r2SCAN run on hexagonal PdB (palladium boride) in P6_3/mmc finished: mean atomic volume = 10.8 Å³ per atom
r2SCAN run on Ba3Zr4O11 in Cmmm finished: mean atomic volume = 14.7 Å³ per atom
PBEsol run on cubic InAl3Sb4 (indium aluminum antimonide) in P-43m finished: mean atomic volume = 30.5 Å³ per atom
r2SCAN run on NaSbF6 in Fm-3m finished: mean atomic volume = 18.0 Å³ per atom [experiment: volume = 17.13 Å³/atom (diffraction)]
PBEsol run on cubic Au-In compound AuIn2 in Fm-3m finished: mean atomic volume = 23.2 Å³ per atom [experiment: volume = 22.91 Å³/atom (diffraction)]
r2SCAN run on tetragonal Ba2ScPaO6 (barium scandium protactinium oxide) in I4/m finished: mean atomic volume = 15.6 Å³ per atom
r2SCAN run on TaMo2C in I4/mmm finished: mean atomic volume = 13.8 Å³ per atom
r²SCAN+rVV10 run on NaSn2Br5 in P21/m finished: mean atomic volume = 32.6 Å³ per atom
PBEsol run on orthorhombic Sr2RuRh4B4 (strontium ruthenium rhodium boride) in Fmmm finished: mean atomic volume = 14.0 Å³ per atom
PET-OMat-S (machine-learned potential) run on fluorite-type NiSi2, -2.25% [001] uniaxial strain finished: mean atomic volume = 13.3 Å³ per atom [experiment: unstrained NiSi2 (Fm-3m): volume = 13.17 Å³/atom (diffraction)]
r²SCAN+rVV10 run on monoclinic Cs3PdClF4 in P2/m finished: mean atomic volume = 30.4 Å³ per atom
PET-OMAD-S (machine-learned potential) run on Cu3InGa2O6 in C2/m finished: mean atomic volume = 11.8 Å³ per atom